Laboratory data

- Fe (δ, bcc, Im-3m, 2 atoms per cell, high-temperature phase, above 1403 C): unit-cell volume (lab-measured) 25.41 Å³
- PuSi2 (α-ThSi2 type, I41/amd, Z = 4): unit-cell volume (lab-measured) 215.9 Å³
- TiH2 (fcc, Fm-3m, 12 atoms per cell, made by self-propagating combustion synthesis, X-ray diffraction): unit-cell volume (lab-measured) 87.53 Å³
- Li2ZrF6 (P-31m, Z = 1): unit-cell volume (lab-measured) 100.1 Å³
- Li2ReO3 (R-3c, hexagonal axes, 36 atoms per cell, neutron powder diffraction): unit-cell volume (lab-measured) 316.5 Å³
- LiGa2Ir (Fm-3m, 16 atoms per cell, 295 K, powder X-ray diffraction): unit-cell volume (lab-measured) 219.5 Å³
- LiZnP (MgAgAs type, F-43m, Z = 4): unit-cell volume (lab-measured) 190.6 Å³
- FePH3CO7 (P-1, 26 atoms per cell, 293 K, diffraction): unit-cell volume (lab-measured) 271.6 Å³
- IrIn3 (P42/mnm, 16 atoms per cell, single crystal, single-crystal XRD): unit-cell volume (lab-measured) 351.7 Å³
- HgPo (NaCl type, Fm-3m, Z = 4, 298 K): unit-cell volume (lab-measured) 244.1 Å³
- CrB2 (P6/mmm, Z = 1, powder, X-ray diffraction): unit-cell volume (lab-measured) 23.51 Å³
- HoTe (NaCl type, Fm-3m, Z = 4): unit-cell volume (lab-measured) 221.3 Å³
- InNi21B20 (Pm-3m, Z = 1, 293 K, diffraction): unit-cell volume (lab-measured) 369.1 Å³
- LuB2Ru3 (P6/mmm, 6 atoms per cell, powder X-ray diffraction): unit-cell volume (lab-measured) 77.47 Å³
- HfNi2 (Fd-3m, 24 atoms per cell, diffraction): unit-cell volume (lab-measured) 329.4 Å³
- RbMgF3 (P63/mmc, Z = 6, single crystal, 301 K, single-crystal X-ray diffraction): unit-cell volume (lab-measured) 419.2 Å³
- Gd3Co4Ge13 (Y3Co4Ge13 type, Pm-3n, 40 atoms per cell): unit-cell volume (lab-measured) 679.4 Å³
- NdNiC2 (orthorhombic CeNiC2-type, Amm2, Z = 2, 300 K, Amm2 setting, powder XRD): unit-cell volume (lab-measured) 105.2 Å³
- CsAuI4O12 (C2, 36 atoms per cell, 293 K, diffraction): unit-cell volume (lab-measured) 617.6 Å³
- Pa (α-Pa, I4/mmm, 2 atoms per cell): unit-cell volume (lab-measured) 49.81 Å³
- H2C4SN2Cl2 (P21/c, Z = 4, 100 K, diffraction): unit-cell volume (lab-measured) 639 Å³
- YbMg2Bi2 (P-3m1, Z = 1, 173 K, diffraction): unit-cell volume (lab-measured) 147.9 Å³
- SiNi3 (Pm-3m, Z = 1): unit-cell volume (lab-measured) 43.1 Å³
- LiFe5O8 (P4332, 56 atoms per cell): unit-cell volume (lab-measured) 578.2 Å³
- SrRuO3 (Pnma, 20 atoms per cell, diffraction): unit-cell volume (lab-measured) 241.7 Å³
- ThSiO4 (zircon, I41/amd, Z = 4): unit-cell volume (lab-measured) 317.7 Å³
- SrCl2 (cF12, Fm-3m, Z = 4): unit-cell volume (lab-measured) 338.6 Å³
- MgCr2O4 (spinel, Fd-3m, 56 atoms per cell): unit-cell volume (lab-measured) 578.8 Å³
- ThCu2 (AlB2 type, P6/mmm, 3 atoms per cell): unit-cell volume (lab-measured) 57.06 Å³
- V3Sb (A15, Pm-3n, 8 atoms per cell): unit-cell volume (lab-measured) 120.5 Å³
- RhTiSb (MgAgAs type, F-43m, Z = 4): unit-cell volume (lab-measured) 225.6 Å³
- PrIr2Ge2 (CaBe2Ge2 type, P4/nmm, 10 atoms per cell): unit-cell volume (lab-measured) 180.4 Å³